Hydrogen's first ionisation energy is 1312 kJ/mol. The first ionisation energy of helium is 2372 kJ/mol. Lithium's first ionisation energy is 520 kJ/mol. The element beryllium has a first ionisation energy of 900 kJ/mol.